Calculated properties

Calculations on Ti4V3C2N5 [R-3m] with DFT-r2SCAN yield a site magnetic moment (max.) of 0.77 μB, a μ_0M_s of 0.00 T, a magnitude of the spin polarisation of the Fermi-level density of states of 0.0 % and an energetic preference for ferromagnetism over the lowest-lying alternative ordering of -43 meV per magnetic atom.
With HSE06@PBE, we obtain for RbO3Cl [R3m] a theoretical bandgap of 6.86 eV.
Calculations on Rb3Mn4Fe2Sb6 [C2/m] with DFT-r2SCAN yield a theoretical bandgap of 0.00 eV.
With DFT-r2SCAN, we obtain for NaGa2H7 [#167] a shear modulus G of 4.2 GPa and an E of 10 GPa.
With DFT-r2SCAN, we obtain for LiCu2Ge [#225] a volume of 12.4 Å^3/atom. Measurements on it find a volume of 12.78 Å³/atom (diffraction).
With DFT-r2SCAN, we obtain for SrBi3 [Pm-3m] a theoretical bandgap of 0.00 eV. As measured, it has a band gap of 0 eV (L1_2, a metal, no gap).
Calculations on Co2Pd5Sn [#123] with DFT-PBE yield a theoretical bandgap of 0.00 eV.
Calculations on CsVO2 [#122] (start: HSE06) with spin-polarised G0W0@HSE06 (with PBE+U's spin-orbit coupling added) yield a fundamental gap from one-shot GW on top of HSE06 including spin–orbit effects of 3.34 eV, a conduction band edge spin splitting (HSE06+G0W0 with SOC) of 0.00 eV and an onset of unoccupied d states measured from EC (G0W0+SOC, HSE06 starting point) of 0.00 eV.